First-principles data

| crystal | space group | system | method | remark | result | experiment |
|---|---|---|---|---|---|---|
| CuLiSc2Te4 | I-42m | - | optB88-vdW | - | ΘD (elastic) 145.9 K | - |
| ZnSiO3 | R3c | - | PBEsol+U | - | directional harmonic mean hole mass ⟨1/mh*⟩⁻¹ 2.030 m_e | - |
| Ge3Sc | Pm-3m | - | r2SCAN | - | reflectance at a wavelength of 450 nm 72 %; reflectance at a wavelength of 550 nm 73 %; reflectance at a wavelength of 633 nm 77 %; reflectance at a wavelength of 650 nm 76 % | - |
| Na2SrBr2Cl2 | C2/m | - | r2SCAN+rVV10 | - | ΔEf -2.20 eV per atom | - |
| Ca7NbSi2N9 | P21/m | - | r2SCAN | - | shear modulus G 66.6 GPa; Young modulus 166 GPa; Poisson's ratio (μ) 0.24; volumetric mass density 3.46 g/cm3; bulk modulus 107 GPa; A^U 0.34 | - |
| B4N3P | Cm | -0.5% biaxial strain in the (001) plane | GFN1-xTB (tight binding) | - | volume per atom 7.3 Å^3/atom | - |
| N2NbO6Sr4Ta | Amm2 | - | HSE06 | - | calculated energy gap 1.88 eV | - |
| Bi2SeTe2 | P21/m | - | rev-vdW-DF2 | doubtful: it includes the strain energy of another functional's geometry | ΔEf -0.20 eV per atom | Bi2SeTe2 (R-3m): formation enthalpy -102 kJ/mol (at 298 K, by electromotive force measurements) |
| AsSb2Sc4Te | P2/m | - | r2SCAN | - | ΔEf -1.29 eV per atom | - |
| S2Sr3Te | P-3m1 | - | r2SCAN+SOC | - | thermoelectric power of the undoped crystal parallel to the a axis at 900 K -307 uV/K; Seebeck coefficient Sc of the undoped material at 900 K -1108 uV/K | - |
| Mg2Pd2Al | Immm | +0.5% uniaxial strain along [001] | r2SCAN | - | lowest Γ-point phonon frequency excluding acoustic modes (imaginary reported as negative) 82.99 cm-1 | - |
| Al5SbAs4 | I-4 | - | r2SCAN+rVV10 | - | volumetric mass density 3.87 g/cm3; E_hull (compound itself excluded from the hull) 14 meV/atom; energy of cohesion 3.90 eV per atom | - |
| Br6GeNa2Pb | R3 | - | HSE06 | - | calculated energy gap 2.98 eV | - |
| HP15 | P-1 | - | r2SCAN+rVV10 | - | average atomic basin volume of phosphorus from Bader analysis 21.3 Å3; average atomic basin volume of hydrogen from Bader analysis 9.4 Å3 | - |
| F2Ge2Ho3LiO8 | C2/c | Cl atom occupying an O lattice site (ClO), site 8f at 0.16 0.43 0.37 | r2SCAN with HSE06 band edges | - | PL FWHM (300 K, hole capture, initial charge -1) 0.76 eV | - |
| CaAlSiN3 | P21 | electrons | r2SCAN+SOC | - | Seebeck coefficient at 600 K and a carrier concentration of 1e+18 cm⁻³ -612 uV/K; Seebeck coefficient at 600 K and a carrier concentration of 1e+19 cm⁻³ -414 uV/K; Seebeck coefficient at 600 K and a carrier concentration of 1e+20 cm⁻³ -222 uV/K; Seebeck coefficient at 600 K and a carrier concentration of 1e+21 cm⁻³ -75 uV/K | - |
| CaNi2Pt | R-3m | - | r2SCAN+SOC | - | orbital moment μL of Ni for spins parallel to the c axis 0.037 μ_B | - |
| Np2ZrS6 | C2/m | - | r2SCAN+rVV10 | - | volume per atom 23.8 Å^3/atom | - |
| LiSbYb | Pnma | - | r2SCAN+SOC | The undoped crystal's own electrons and holes change the coefficient by 10 μV/K or more up to 10²¹ per cm³ at 300 K, up to 10²¹ at 600 K and up to 10²¹ at 900 K, and the second set's often at heavier doping and lower temperature too. Those values, of which some even have their sign reversed, hang on the overlap, and on giving electrons and holes the same relaxation time. r2SCAN can close a real gap; The holes are so heavy that they may hop rather than move in bands, which the calculation assumes | undoped conductivity σ along lattice vector c divided by scattering time τ at 300 K 36 ×10¹⁸ per Ω m s; undoped conductivity σ along lattice vector c divided by scattering time τ at 600 K 66 ×10¹⁸ per Ω m s; undoped conductivity σ along lattice vector c divided by scattering time τ at 900 K 89 ×10¹⁸ per Ω m s | - |
| TiV3(110) surface | Fm-3m | - | r2SCAN | - | work function Φ 4.40 eV | - |
| Ag2Cl6NaPu | R-3 | - | r2SCAN+rVV10 | - | spacing between the uppermost valence band and the next one of like spin 0.15 eV; E_VBM − E_VBM(opposite spin) 1.32 eV | - |
| cubic cesium tin(IV) bromide | - | - | r2SCAN+rVV10 | - | distance between the nearest tin and bromine atoms 2.62 Å; distance between the nearest cesium and bromine atoms 3.81 Å | - |
| Cs2NbCl4I2 | I4/mmm | - | PBEsol | without LO-TO splitting | highest optical phonon frequency at Γ 310 cm-1 | - |
| Al3BaGe3 | Pm-3n | - | r2SCAN | - | Ba-5d N(EF) per eV per Ba atom 0.013; Al-3p N(EF) per eV per Al atom 0.092; Ge-4s N(EF) per eV per Ge atom 0.014; Ge-4p N(EF) per eV per Ge atom 0.20 | - |
| P2Pd2Rh5Sc3 | I4/mmm | - | r2SCAN | - | distance between the nearest rhodium and phosphorus atoms 2.30 Å; distance between the nearest palladium and phosphorus atoms 2.33 Å; distance between the nearest scandium and rhodium atoms 2.73 Å; distance between the nearest scandium and palladium atoms 2.76 Å | - |
| Mg2InN | R-3m | - | SCAN+rVV10 | - | calculated energy gap 0.00 eV | - |
| MoRu2W3 | Cmmm | - | r2SCAN | - | volume per atom 15.2 Å^3/atom | - |
| AgAlAu2 | I4/mmm | - | r2SCAN | - | distance between the nearest gold and silver atoms 2.80 Å; distance between the nearest gold and aluminum atoms 2.80 Å | - |
| B2Fe5Pb | I4/mcm | - | SevenNet-l3i5 (machine-learned potential) | - | bulk modulus B 89 GPa | - |
| Ti2NbAu | Fm-3m | - | optB86b-vdW | - | volume per atom 16.5 Å^3/atom | - |
| Na2S5Si2 | Cmcm | at 300 K | r2SCAN | - | frequency below which phonons contribute 50% of κL 29 cm-1; frequency below which phonons contribute 90% of κL 131 cm-1 | - |
| Pu2Rb3Se6Ti | C2/m | - | r2SCAN+rVV10 | - | E above hull 37 meV/atom; energy of cohesion 4.25 eV per atom; volumetric mass density 5.91 g/cm3; ΔEf with SOC -1.647 eV per atom | - |